## RaF2 [Fm-3m]
HISS results
theoretical bandgap energy: 8.86 eV

## full-Heusler FeCo2Ga, (001) in-plane biaxial strain of +0.8%
HSE06 results
theoretical bandgap energy: 0.00 eV
experimental value: unstrained FeCo2Ga (Fm-3m): band gap 0 eV (metallic, no gap)